{"formula": "Ba2Cd2As3 (C2/m, Z = 4, 170 K, diffraction)", "source": "experimental", "conventional cell volume [Å³]": 798}